Computed values

Pb5SnSe3Te3 (Cm, No. 8) | HSE06 | calculated largest energy gap near the Fermi level: 0.834 eV | calculated E_gap (HOMO-LUMO): 0.834 eV
nickel indium tin oxide NiIn2SnO6 (R3, No. 146) | r2SCAN+U | electron DOS mass mde: 0.23 m_0 | 300 K effective density of conduction-band states NC: 2.8e+18 per cm³ | energy of the next same-spin conduction band above the lowest conduction band: 2.40 eV | hole mass: 8.8 m_0 | hole density-of-states effective mass: 14 m_0 | effective valence band density of states (300 K): 1.4e+21 per cm³
zinc-blende ZnS, bromine diffusing interstitially, q = +1 | r²SCAN | Em (3D): 0.85 eV
calcium tin iodide CaSnI4 (C2/m, No. 12) | vdW-DF-cx | calculated Eg (direct): 2.302 eV
BaMg2Bi2 (Fddd) | r2SCAN+SOC | r2SCAN band gap with spin-orbit coupling: 0.14 eV
tricalcium tungstate (Ca3WO6) (R3, No. 146) | r2SCAN+U | ΔEf: -3.03 eV/atom [observed: Ca3WO6 (P21/c): formation enthalpy = -2930 kJ/mol (298 K, thermochemical tables)]
Hf-Ir-Al compound Hf6IrAl2 (P-62m, No. 189) | r²SCAN | total DOS at the Fermi energy calculated with SOC: 0.88 per eV per atom | cohesive energy including spin-orbit coupling: 6.02 eV/atom
Zn5S3Se2 (I-4m2, No. 119) | PBEsol | ΔEf: -0.76 eV/atom